Nb's first ionization potential is 6.76 eV.

The first ionization potential of Mo is 7.09 eV.